| formula | space group | functional | atomic volume [Å^3/atom] | experiment |
|---|---|---|---|---|
| alpha-As2Te3 | C2/m | rev-vdW-DF2 | 29 | volume = 28.35 Å³/atom (300 K, diffraction) |